hybrid DFT (HSE06) run on zeta-V2O5 finished: calculated bandgap energy = 2.85 eV; vs experiment: V2O5 (Pmmn): band gap = 2.3 eV
GLLB-SC run on PbS in P63mc, #186, -1% (0001) biaxial strain finished: calculated bandgap energy = 1.17 eV; vs experiment: unstrained PbS (Fm-3m): band gap = 0.41 eV (bulk)
hybrid DFT (HSE06) run on YFe3(BO3)4 in P3121, #152 finished: calculated bandgap energy = 3.77 eV
AM05 run on cubic Mg2Ge finished: calculated bandgap energy = 0.08 eV; vs experiment: band gap = 0.57 eV
DFT (PBEsol) run on TaPt2Si3, (010) slab, ca. 9 Å thick, in the ordered crystal's own setting, outermost Ta sites occupied by Hf finished: calculated bandgap energy = 0.00 eV
r²SCAN+rVV10 run on LaYCl6 in R-3, #148 finished: calculated bandgap energy = 4.87 eV
LDA (VWN) run on ordered Hf0.5Zr0.5STe in P-3m1, #164, +0.5% (0001) biaxial strain finished: calculated bandgap energy = 0.00 eV
HSE12s+SOC run on Cs2ZnSnTe4 in I-42m, #121, (100) face, slab thickness = 9.0 Å finished: calculated bandgap energy = 1.97 eV
hybrid DFT (HSE06) run on PbZrO3 in Pbam, #55 finished: calculated bandgap energy = 3.85 eV
DFT (PBEsol) run on defect chalcopyrite CdAl2Se4 finished: calculated bandgap energy = 2.04 eV; vs experiment: band gap = 3.08 eV (13 K, optical energy gap)
rev-vdW-DF2 run on ErPO4 in I41/amd (remark: 4f levels left out) finished: calculated bandgap energy = 6.01 eV
optB88-vdW run on K2ReH9 in P-62m, #189 finished: calculated bandgap energy = 5.09 eV